Computed values

Task: estimate the r²SCAN result for Sc6NiRh5 [Immm].
Answer: average volume per atom 16 Å³ per atom

Q: What does r²SCAN with HSE06 band edges give for Cu vacancy in Ag2CuAsO4 [P1] (in the growth that favours it most) (remark: further charges may be stable)?
A: The E_form at the VBM (q = -1) is 1.06 eV.

Task: estimate the PBEsol result for La2AgCuSi2 [P-6m2, #187].
Answer: average volume per atom 22 Å³ per atom

Task: estimate the r²SCAN result for inverse Heusler Ti2CoAl (remark: doubtful).
Answer: lowest zone-center optical phonon frequency (negative if imaginary) 171.5 cm-1

Task: estimate the r²SCAN result for Ca5AgGa4 [P4/mmm, #123].
Answer: perceptual lightness L* 84, color coordinate a* 2, color parameter b* 12 and CIELAB chroma C* 12

Task: estimate the r²SCAN result for CrFe2PtN [P4/mmm].
Answer: modulus of elasticity in shear 69.2 GPa, E 184 GPa, Poisson coefficient 0.33, crystal density 10.5 g cm⁻³, bulk modulus 182 GPa and A_U 2.3

Task: estimate the HSE06 result for Y2Sc5InN8 [R3m].
Answer: calculated largest spacing between adjacent energy levels near the Fermi level 1.183 eV and calculated E_gap (HOMO-LUMO) 1.183 eV

Task: estimate the PBEsol result for WCoNi6 [P4/mmm, #123].
Answer: net magnetic moment μ 0.3 Bohr magnetons per atom

Task: estimate the r²SCAN result for Ag4RuO5 [P4/mbm, #127].
Answer: net magnetic moment μ 0.0 Bohr magnetons per atom

Q: What does r²SCAN+rVV10 give for Sr2PtAl [R3m, #160]?
A: The bulk modulus is 28 GPa.

Q: What does PBEsol+D3(BJ) give for C5N4 [R3c, #161]?
A: The lowest zone-center optical phonon frequency (negative if imaginary) is 62.30 cm-1.

Task: estimate the r²SCAN+rVV10 result for CaSnF6(01-12) on a ScAlN2(100) [wurtzite (11-20)] substrate.
Answer: W_sep 2.22 J m⁻², closest atomic contact across the interface 1.76 Å and potential step due to the interface dipole 1.06 eV

Task: estimate the r²SCAN result for Ba4CuZn [P4/mmm, #123] (on the lattice of Ba4AgZn).
Answer: 300 K lattice-scattering resistivity in the basal plane 79.58 μΩ·cm, phonon-limited resistivity along the c axis at 300 K 79.11 μΩ·cm, λ 0.660 and electronic mean free path at T = 300 K 3.265 nm

Q: What does r²SCAN give for La3Cu2Sn3 [Cmcm]?
A: The net magnetic moment μ is 0.0 Bohr magnetons per atom.

Task: estimate the r²SCAN result for LuScVFe3 [P63mc].
Answer: maximum local magnetic moment 2.46 μB, magnetization 0.33 T and magnitude of the spin polarisation P at the Fermi energy 21 %

Task: estimate the AM05 result for NaO3 [P21].
Answer: average volume per atom 14 Å³ per atom
When NaO3 (Imm2) is measured, the volume is 13.33 Å³/atom (diffraction).

Task: estimate the phonons at Γ and the response to a field (r²SCAN+rVV10) result for HfI2 [P6_3/mmc, #194] (temperature: 600, bands: hse06, carriers: holes, doping: 19).
Answer: ε_s (AMSET input) 11.1 and ħω_po 22 meV

Q: What does r²SCAN give for Cs2YbF5 [C2/m, #12]?
A: The nearest-neighbour Yb–F distance is 2.10 Å and the nearest-neighbour Cs–F distance is 2.98 Å.

Task: estimate the r²SCAN+U result for NiInF6 [P-1, #2].
Answer: elastic stiffness constant C45 -0.5 GPa, elastic stiffness constant C46 -13.2 GPa and elastic stiffness constant C56 -25.6 GPa

Task: estimate the r²SCAN result for Sr2Pb2HoCu3O8 [P4/mmm] (remark: 4f levels left out).
Answer: distance to the convex hull 15 meV/atom, crystal density 7.84 g cm⁻³, total magnetization excluding 4f moments 0.00 μB per formula unit and formation energy per atom including spin-orbit coupling -1.907 eV per atom

Task: estimate the PBEsol result for MgCdCu3Sn [P63mc] (on the lattice of MgCdCu3Ga).
Answer: bulk modulus 159 GPa

Q: What does r²SCAN with HSE06 band edges give for interstitial W in CaWO4 [I41/a] (remark: further charges may be stable)?
A: The zero-phonon line (ZPL) for electron capture at q = +3 is 3.37 eV, the d_FC (electron capture, initial charge state +3) is 0.97 eV, the mean phonon energy E_ph for capture of an electron by the +3 charge state is 47 meV, the lower limit of the Huang-Rhys parameter for electron capture at q = +3 is 20.8 and the emission peak energy for radiative electron capture in charge state +3 is 2.40 eV.

Task: estimate the r²SCAN result for LiZnF4 [P2_1/c, #14].
Answer: average electron effective mass 3.40 m_0

Task: estimate the r²SCAN + SOC result for BaSeF [C2/m, #12].
Answer: VB spin splitting 0.00 meV, k-linear spin-splitting coefficient of the valence band 0.00 eV Å, spin-splitting energy ΔE (CB) 0.00 meV and conduction-band spin-splitting constant α 0.00 eV Å

Task: estimate the r²SCAN result for Rb2MgGeTe4 [I-42m, #121] (+1.6% biaxial strain in the (100) plane) (remark: without LO-TO splitting).
Answer: highest phonon wavenumber at q = 0 (without LO–TO splitting) 258 cm-1

Q: What does r²SCAN give for Ag2ZnGa [P4/mmm]?
A: The electric field gradient V_zz at Ga is -2.02 ×10²¹ V/m², the Ga-site field-gradient asymmetry parameter is 0.00, the Ga quadrupolar coupling magnitude is 8.37 MHz and the position of the highest-frequency peak in the gallium NQR spectrum is 4.19 MHz.

Q: What does r²SCAN+U give for SrCo(SeO4)2 [R-3, #148]?
A: The Co quadrupolar coupling magnitude is 95.1 MHz, the position of the highest-frequency peak in the cobalt NQR spectrum is 20.4 MHz, the electric field gradient V_zz at Se is -1.08 ×10²¹ V/m² and the Se-site field-gradient asymmetry parameter is 0.00.

Task: estimate the r²SCAN result for Ti3Pt2Ga3 [P-62m, #189].
Answer: real relative permittivity (n² − k²) at 633 nm -2.6 and ε″(633 nm) 24

Q: What does r²SCAN give for La12Cu5In [Immm, #71]?
A: The La 5d projected DOS at the Fermi level (states/eV per La atom) is 1.13, the La 4f projected DOS at the Fermi level (states/eV per La atom) is 0.11, the Cu 3d projected DOS at the Fermi level (states/eV per Cu atom) is 0.13, the In 5s projected DOS at the Fermi level (states/eV per In atom) is 0.021 and the In 5p projected DOS at the Fermi level (states/eV per In atom) is 0.53.

Task: estimate the r²SCAN result for Fr2RbCmF6 [Fm-3m].
Answer: distance to the convex hull 13 meV/atom, crystal density 6.15 g cm⁻³, net magnetisation 7 μB per formula unit and formation energy per atom including spin-orbit coupling -3.397 eV per atom

Q: What does HSE06 give for Mg4RhAg [P4/mmm, #123] (at 3 GPa)?
A: The lowest zone-center optical phonon frequency (negative if imaginary) is 72.27 cm-1.

Task: estimate the r²SCAN+U result for Li2CoBr4 [P2/m, #10].
Answer: Co 3d orbital occupancy per atom 7.3, mean energy of the filled cobalt 3d states measured from the valence band edge -3.28 eV, Br 4p orbital occupancy per atom 5.6 and mean energy of the filled bromine 4p states measured from the valence band edge -1.75 eV